[r²SCAN+rVV10] GeP (germanium monophosphide) [R3m]: states at the Fermi level per eV per atom of its element (Ge 4s) = 0.004, states at the Fermi level per eV per atom of its element (Ge 4p) = 0.003, states at the Fermi level per eV per atom of its element (P 3p) = 0.014
[r²SCAN with HSE06 band edges] Al2S3 (dialuminum trisulfide) [I41/amd], Al-site Mg, 8e site (0, 0.25, 0.2) (remark: further charges may be stable): unpaired electrons (charge 0) = 1, unpaired electrons (charge -1) = 0.00
[r2SCAN] Hf2Cr4Si5 [Ibam]: magnetic moment = 0.0 μB per atom
[HSE06] orthorhombic yttrium monoaluminate: volume = 10 Å³ per atom; vs experiment: YAlO3 (P63/mmc): volume 12.34 Å³/atom (diffraction)